DFT results

PET-OMAD-S (machine-learned potential) run on WSiC2 (P63mc, no. 186) finished: volume = 12 Å³/atom
DFT (r2SCAN) run on Hf3NiCu2Al3 (P-62m, no. 189) finished: volume = 16 Å³/atom
PET-OMAD-S (machine-learned potential) run on sodium zinc antimonide (NaZnSb) (P4/nmm, no. 129), biaxial ε∥ = -1%, (001) plane finished: volume = 24 Å³/atom [experiment: unstrained NaZnSb (P4/nmm): volume = 24.61 Å³/atom (diffraction)]
r2SCAN+rVV10 run on ordered Mg0.4Cd0.6S (P3m1, no. 156) finished: volume = 24 Å³/atom
DFT (r2SCAN) run on Na2Ca(CO3)2 (P1, no. 1) finished: volume = 12 Å³/atom [experiment: Na2Ca(CO3)2 (Pbca): volume = 12.20 Å³/atom (296 K, diffraction)]
DFT (r2SCAN) run on InVNAs (P3m1, no. 156) (remark: doubtful) finished: volume = 17 Å³/atom
DFT-PBE run on zircon-type scandium orthoarsenate (I41/amd, no. 141) finished: volume = 12 Å³/atom
hybrid DFT (HSE06) run on Rb2C2O4 (Pbam) finished: volume = 17 Å³/atom [experiment: volume = 16.09 Å³/atom (diffraction)]
DFT-PBE run on Sc3BTe (Pm-3m, no. 221) finished: volume = 20 Å³/atom
DFT (r2SCAN) run on MgAu2S2 (I-42d, no. 122) finished: volume = 23 Å³/atom
SevenNet-l3i5 (machine-learned potential) run on Ba2SrSn3O9 (P-3m1) finished: volume = 14 Å³/atom
DFT (r2SCAN) run on Ba2Br4·H2O (Pmm2, no. 25) finished: volume = 26 Å³/atom
DFT (r2SCAN) run on antifluorite dirubidium sulfide, pressure: 4 GPa finished: volume = 33 Å³/atom [experiment: Rb2S (Fm-3m) at ambient pressure: volume = 37.31 Å³/atom (diffraction)]
DFT (r2SCAN) run on CsTlHfF6 (P-3m1, no. 164) finished: volume = 18 Å³/atom
r2SCAN+rVV10 run on YAlH6 (R-3m, no. 166) finished: volume = 8 Å³/atom
DFT-PBE run on TiPtCoAl (P4mm, no. 99) finished: volume = 14 Å³/atom
DFT (r2SCAN) run on LuAgSn (P-62m, no. 189) finished: volume = 23 Å³/atom
r2SCAN+rVV10 run on RbNaSeO3 (P-3m1) finished: volume = 16 Å³/atom
DFT-PBE run on sudburyite (palladium monoantimonide) finished: volume = 21 Å³/atom [experiment: volume = 20.10 Å³/atom (diffraction)]
PET-MAD-S 1.6 (machine-learned potential) run on zinc-blende InP (F-43m), -1% uniaxial strain along [111] finished: volume = 26 Å³/atom [experiment: unstrained InP (F-43m): volume = 25.03 Å³/atom (diffraction)]
DFT (LDA) run on alpha-nickel sulphide finished: volume = 12 Å³/atom [experiment: volume = 13.71 Å³/atom (300 K, diffraction)]
DFT (r2SCAN) run on Mn2NiZnC (P4/mmm) finished: volume = 12 Å³/atom
DFT (r2SCAN) run on LaRh4B (P6/mmm, no. 191), NSP calculation finished: volume = 16 Å³/atom
r2SCAN+U run on BaMnFe3O7 (Cc) finished: volume = 13 Å³/atom